compound, symmetry, case, experiment, theory, remark, result
YAg6Ge2, #123, -, -, DFT (r2SCAN), -, Bader volume averaged over Y sites 16.8 Å³; Bader volume averaged over Ag sites 18.1 Å³; Bader volume averaged over Ge sites 21.1 Å³
Sr2NiSbN, #123, -, -, DFT (r2SCAN), -, Fermi-level DOS projected onto Sr 4d orbitals (per eV per Sr atom) 0.10; Fermi-level DOS projected onto Ni 3d orbitals (per eV per Ni atom) 0.64; Fermi-level DOS projected onto Sb 5s orbitals (per eV per Sb atom) 0.012; Fermi-level DOS projected onto Sb 5p orbitals (per eV per Sb atom) 0.30; Fermi-level DOS projected onto N 2p orbitals (per eV per N atom) 0.39
Ba2BiTeO6, #225, -, -, DFT (r2SCAN), -, Te–O nearest-neighbor distance 2.04 angstrom; Bi–O nearest-neighbor distance 2.30 angstrom; Ba–O nearest-neighbor distance 3.07 angstrom
K3PaGe2Se6, #12, -, -, r2SCAN+rVV10, -, E(VB) − E(VB−1) 0.52 eV
cubic Y2O3, Ia-3, vacancy of Y next to interstitial H, -, hybrid DFT (HSE06), -, "association energy for E_F = E_v + E_g/2 (isolated defects minus complex) 1.95 eV; association energy for n-type limit, E_F = E_c (isolated defects minus complex) -0.91 eV; association energy for neutral pair from neutral constituents (isolated defects minus complex) 4.62 eV"
Pd2Ag, #139, "(001) surface plane, terminated by Pd over Pd", -, DFT (r2SCAN), -, WF 5.11 eV
As4Se2S3, #15, -, -, r2SCAN+rVV10, -, valence-band density-of-states effective mass 1.6 m₀; valence band effective density of states N_v at room temperature 5e+19 per cm³; E(VB) − E(VB−1) 0.67 eV
SrGa2Al2, #139, (112) surface plane, -, DFT (r2SCAN), -, WF 3.77 eV
V2W3Mo, #12, -, -, DFT (r2SCAN), -, density of states at the Fermi energy including spin-orbit interaction 0.49 per eV per atom
Fe2NiPt4Cu, P4mm, -, -, DFT (r2SCAN), -, density of states at the Fermi energy 0.64 per eV per atom
NaCl-type NaBr, -, -, "NaBr (Fm-3m): highest zone-centre phonon = 135 cm⁻¹ (film, far-infrared transmission)", MS2, without LO-TO splitting, highest optical phonon frequency at Γ 140 1/cm
Sc2BiSb, #194, -, -, r2SCAN+rVV10, -, Sc–Sb nearest-neighbor distance 2.93 angstrom; Sc–Bi nearest-neighbor distance 3.01 angstrom